As measured, SnSe2 (P-3m1) has a smallest direct gap of 1.62 eV (optical measurement). As measured, SnSe2 (trigonal, P-3m1) has a band gap of 0.97 eV. With HSE, we obtain for SnSe2 (space group No. 166) a computed Eg (direct) of 1.24 eV, a computed band gap with SOC of 0.96 eV and a computed smallest direct gap including spin–orbit coupling (SOC) of 1.12 eV.
With r²SCAN, we obtain for KLaMg3TiSb2TeO15 (space group P-3) an atomic volume of 12.8 Å³ per atom.
Calculations on Tl3MoF6 (space group R-3m) with HSE yield a max abs(m) in Mo atomic spheres of 1.77 μB.
Calculations on the (21-1) Al5LiSb4Te2 surface (space group No. 5) with r2SCAN+rVV10 yield a surface energy per unit area of 0.65 J m-2.
With HISS, we obtain for Ti2Pt3S5Se5 (space group Cm) (remark: doubtful: the cells may differ in a second way, such as a distortion that only some of them made, so their differences needn't come from the stated change) a computed band gap of 1.09 eV.
With r²SCAN, we obtain for Cr2Na2SbS6 (space group No. 12) a total magnetic moment per atom of 0.45 μB per atom.
Calculations on Cu3Ba (space group No. 166) (with the lattice vectors of BaPt3) with r²SCAN yield an avg. NN distance rNN of 2.744 Å and an average distance from the Cu site to its first coordination shell of 2.706 Å.
Calculations on a free-standing 2D crystal of IrHgCl6 (space group No. 5) (1 monolayer) with vdW-DF-cx yield a cleaving energy of 0.33 J m-2.
With r²SCAN, we obtain for SrPd4As3 (space group P4/mmm) a formation energy per atom of -0.64 eV atom⁻¹.
With SevenNet-l3i5+D3(BJ) (machine-learned potential), we obtain for Y2LuF3Br6 (space group C2/m) an atomic volume of 27.7 Å³ per atom.
Calculations on the (100) surface of La2Mg4IrPd (space group Amm2) (ending in Mg over LaIr) with r²SCAN yield a work function of 3.27 eV.
With r2SCAN with HSE06 band edges, we obtain for O on As's site in chalcopyrite GaAlAs2 (space group I-42d) (in the growth that favours it most) a formation energy with the Fermi level at midgap of 2.93 eV.